Compound	Symmetry	Case	Theory	Remark	Result	expt.
Hg1 Mg1 Se2	P3m1	-	PW91	doubtful: the gap is so narrow that the bands may be inverted	hole eff. mass (directional harmonic avg.) 0.125 m_0	-
hexagonal LiZnSb	P63mc	temperature: 300	r2SCAN	-	κL along the highest-κ direction at 300 K (r2SCAN, BTE) 2.38 W/(m K); Tr(κL)/3 of the isotopically pure material at 300 K (BTE, r2SCAN functional) 2.16 W/(m K); proportion of heat-carrying phonon scattering due to four-phonon interactions in an r2SCAN BTE calculation at 300 K 18 %; phonon mean free path at 50% cumulative lattice thermal conductivity at 300 K (BTE, r2SCAN) 11.1 nm	-
Li1 Ni2 Sb2 V1	R3m	-	PBEsol	-	volume 16.1 Å³/atom	-
Al3 Ga1 N4	P3m1	-	PW91	-	theoretical min. direct gap 3.353 eV	Al0.75Ga0.25N (alloy, wurtzite, P63mc): band gap 5.25 eV (film, 300 K, deep-UV photoluminescence)